DFT-PBE gives Cs2S2O6 (space group P63mc) a ρ of 3.13 g/cm^3, an energy relative to competing phases of 8 meV/atom and an E_coh of 4.28 eV/atom. Experimentally, Cs2S2O6 (hexagonal K1_2, P6322) has a density of 3.49 g/cm³.
LDA gives TiC on 1.8 nm HfO2 and 0.74 nm SiO2, contact plane with 4 Pt a threshold voltage Vth of 0.796 V, an areal carrier density in the channel of 0.0185 10¹²/cm², an effective work function (EWF) of 5.00 eV and an interface separation work (W_sep) of 0.297 J/m².
PET-OMat-S+D3(BJ) (machine-learned potential) predicts that a 2D sheet of SnSSe (space group Cm) (1L) has an energy of cleavage of 0.33 J/m².
DFT (LDA) predicts that a 2D sheet of TiSnSe4 (titanium tin selenide) (space group P2/m) (thickness of 2 layers) has an energy of cleavage of 0.31 J/m².
r2SCAN+U predicts that RbCrZrF7 (space group Amm2) has a mean atomic volume of 15.4 Å³/atom.
r2SCAN+rVV10 predicts that K2TeSe2 (space group Immm) has a ρ of 3.97 g/cm^3 and an E_coh of 2.91 eV/atom.
MACE-MPA-0+D3(BJ) (machine-learned potential) predicts that a 2D sheet of WSTe (space group R3m) (thickness of 4 layers) has an energy of cleavage of 0.71 J/m².
MACE-MPA-0 (machine-learned potential) gives Ge substituting for Sb in a sheet of Bi2Sb2SeTe5 (1 in 4) a ΔE_sub of 0.30 eV.
DFT (r2SCAN) predicts that LiSc2NiSi2 (lithium scandium nickel silicide) (space group P-62m) has a ρ of 3.69 g/cm^3, an energy relative to competing phases of 42 meV/atom, an E_coh of 4.65 eV/atom and a DOS at EF of 0.46 per eV per atom.
DFT-PBEsol predicts that ScNbRhH2 (scandium niobium rhodium hydride) (space group P4/nmm) has an electron-phonon-coupling-weighted log-average phonon energy of 18.6 meV, a London penetration depth λL in the clean limit of 67 nm, a clean-limit coherence length of 159 nm, a relative spread of the superconducting gap Δk across the Fermi surface of 68 % and an electron–phonon coupling constant times mean square phonon energy of 613 meV².
DFT (r2SCAN) predicts that rock-salt HfN (space group Fm-3m) (at 5 GPa) has a total EPC strength λ of 0.915 and an electron mean free path at 300 K of 4.710 nm.
DFT-PBE gives MgDyLaBaSeS4 (space group Cmc2_1) a ρ of 4.89 g/cm^3.
DFT-PBE predicts that Li4OsO6 (lithium osmium oxide) (space group C2/m) has a mean atomic volume of 9.8 Å³/atom.
DFT (r2SCAN) predicts that KCd4P3 (potassium cadmium phosphide) (space group Cmcm) has a ρ of 4.70 g/cm^3 and an E_coh of 2.17 eV/atom.
r2SCAN, from the optical spectrum gives LuPdGa intermetallic (space group Pnma) an ωp,intra of 4.44 eV.
DFT (r2SCAN) predicts that WCuSrKO6 (space group F-43m) has a computed bandgap of 0.74 eV.
GW (G0W0@PBE) predicts that GaAl2As3 (space group P3m1) has a computed lowest direct band-gap energy E_dir of 1.886 eV.
DFT (r2SCAN) predicts that dithallium tritelluride (space group Pbam) has a ρ of 7.22 g/cm^3 and an E_coh of 2.39 eV/atom. In the lab, Tl2Te3 (monoclinic, Cc) shows a density of 7.988 g/cm³ (X-ray density, X-ray diffraction).
r2SCAN+rVV10 gives Th2CF2 (space group R-3m) a ρ of 9.82 g/cm^3, an E_coh of 6.87 eV/atom and a DOS at EF of 0.315 per eV per atom.
r2SCAN, from the Fermi surface predicts that YOsB2 (yttrium osmium boride) (space group Pnma) has a ⟨ħω_p⟩ of 1.83 eV.
r2SCAN+rVV10, averaged at 300 K predicts that Ga2InAsP2 (space group Cm) has an average hole effective mass of 0.37 m_e.
r2SCAN+U gives lithium nickel oxide (space group C2/m) a ρ of 4.84 g/cm^3 and an energy relative to competing phases of 6 meV/atom. In experiments on LiNiO2 (R-3m), the density is 4.78 g/cm³.
DFT-PBEsol predicts that CdHgZnTe3 (space group Imm2) (+1.5% biaxial strain in the (001) plane) has a strain energy per atom of 1.947 meV/atom and an average in-plane normal stress (+ tensile, − compressive) of 0.674 GPa.
DFT (r2SCAN) gives BaAu2 intermetallic (space group P6/mmm) a mean atomic volume of 28.4 Å³/atom. As measured, it has a volume of 27.44 Å³/atom (diffraction).